Computed values

r²SCAN predicts that Sr2SiH [P21/m] has a density of 3.33 g/cm^3 and a cohesive energy per atom of 3.08 eV per atom.

PBE predicts that TaWCSi [Pmm2] (remark: doubtful: it includes the strain energy of another functional's geometry) has a ΔE_f of -0.05 eV per atom.

an optimally tuned hybrid (PBE-based, with a spin-orbit correction) gives SrCa2Bi2 [P-3m1] a calculated optimally tuned hybrid-functional separation between the lowest direct gap and the fundamental gap of 0.00 eV.

rev-vdW-DF2 predicts that Bi4TeS2 [R-3m] has a density of 8.02 g/cm^3, a decomposition energy ΔE_d (compound minus competing phases) of 55 meV atom⁻¹ and a density of states at the Fermi energy of 0.07 per eV per atom. In experiments on Bi4TeS2 (R-3m), the density is 8.18 g/cm³ (joséite, measured on natural mineral).

G0W0 with spin-orbit coupling predicts that Tl5HP2O7 [P1] has a calculated band gap of 4.27 eV.

GFN1-xTB (tight binding) predicts that carbon (C) [R-3m] (at 4 GPa) has a volume of 7.9 Å³ per atom. Experimentally, C (Fd-3m) at ambient pressure has a volume of 5.67 Å³/atom (313 K, diffraction).

HSE06 predicts that CsSrN3Cl2 [Pm] has a calculated band gap of 5.50 eV.

PBE predicts that MnCr2B3 [Cmcm] has a net magnetization of 0.30 Bohr magnetons per atom.

optB88-vdW predicts that an atomically thin sheet of 2H-tungsten(IV) telluride [P63/mmc] (3L) has an energy of cleavage of 0.40 J m⁻².

PBEsol with the coupling to phonons gives Th2Ag [I4/mcm] a linear specific heat coefficient of 17.41 mJ/(mol K²).

PW91 predicts that ZnMgO2 [P4/mmm] (-1.2% biaxial strain parallel to (001)) has a volume of 9.8 Å³ per atom.

r²SCAN gives TlBa2PaO6 [P21/c] a density of 8.04 g/cm^3, a decomposition energy ΔE_d (compound minus competing phases) of -38 meV atom⁻¹ and a cohesive energy per atom of 5.83 eV per atom.

r²SCAN gives TcZr6As2 [P-62m] a net magnetization of 0.00 Bohr magnetons per atom.

r²SCAN gives SnPtO2 [R-3m] (in the unit cell of PtCoO2) an average nearest-neighbor distance of 1.893 Å and a mean Sn-site bond distance (CN = 6) of 1.971 Å.

PBE predicts that Rb2ThF6 [P-62m] has a ΔE_f of -3.58 eV per atom.

revPBE predicts that AlTiRu2 [P4/mmm] (remark: doubtful: it includes the strain energy of another functional's geometry) has a RuAl–RuTi mixing energy (Pm-3m endmembers as reference) of -47.22 meV atom⁻¹.

r²SCAN+D4, averaged at 300 K predicts that bismuth(III) iodide (BiI3) [Cmcm] has a ⟨m_h*⟩ of 1.42 m0.

r²SCAN predicts that LaIO4 [Pc] has an ε_inf of 4.44.

PBE predicts that CuH4TeO6 [C2] has a maximum atomic magnetic moment μ_max of 0.58 Bohr magnetons, a μ_0M_s of 0.00 T and an energy of the lowest non-ferromagnetic order relative to the ferromagnetic state of -32 meV per magnetic atom.

r²SCAN+U predicts that V2CrKO7 [P2/c] has a density of 3.84 g/cm^3 and a decomposition energy ΔE_d (compound minus competing phases) of 2 meV atom⁻¹.

r²SCAN predicts that Mg2BaSb2 [C2/m] has a calculated band gap of 1.18 eV.

r²SCAN+rVV10 gives Cs2S3O6 [C2/c] a ΔE_f of -1.66 eV per atom.

r²SCAN predicts that SnO (dopant: Na, doping density: 10^18.7/cm³, growth: 520 °C at anion share 1) has a decimal logarithm of the hole number density per cubic centimetre of 19.37, an acceptor ionization energy of 0.0606 eV and a supersaturation Δμ of -0.248 eV.

RPBE+D3 predicts that Zn2MgO3 [I-4m2] (+3% strain applied along the [001] axis) has a directionally averaged hole effective mass (harmonic mean) of 0.710 m0.

anisotropic Eliashberg theory in r²SCAN gives AlTa3Zr2 [R-3c] a superconducting transition temperature from anisotropic Eliashberg theory with the r2SCAN functional of 5.6 K.

PET-MAD-S 1.6 (machine-learned potential) predicts that cadmium germanium nitride (CdGeN2) [R-3m] has an elastic stiffness coefficient c44 of 51.51 GPa, a VRH Poisson's ratio of 0.315, a longitudinal acoustic velocity (polycrystalline average) of 6.171 km/s, a v_t (polycrystal) of 3.205 km/s and a Debye temperature derived from elastic moduli of 481.3 K.

r²SCAN predicts that gallium oxide hydroxide (GaO(OH)) [I41md] has a ΔE_f of -1.62 eV per atom. When GaO(OH) (Pnma) is measured, the formation enthalpy is -705.1 kJ/mol (powder, from solubility measurements and heat-capacity entropy).

r²SCAN predicts that CsCl-type scandium monoarsenide has a density of 5.15 g/cm^3, a cohesive energy per atom of 4.44 eV per atom and a density of states at the Fermi energy of 0.474 per eV per atom. As measured, ScAs (Fm-3m) has a cohesive energy of 945 kJ/mol (heats of formation).

r²SCAN gives silver tantalate (AgTaO3) [R-3c] a shear modulus μ of 74 GPa and an elastic modulus of 196 GPa.

HSE06 predicts that magnesium silicofluoride (MgSiF6) [R-3] has a calculated min. direct gap of 10.61 eV.

r²SCAN predicts that IrScSi2 [Pnma] has a calculated band gap of 0.00 eV.

r²SCAN gives β-brass (ZnCu) a volume of 12.4 Å³ per atom. Experimentally, it has a volume of 12.77 Å³/atom (diffraction).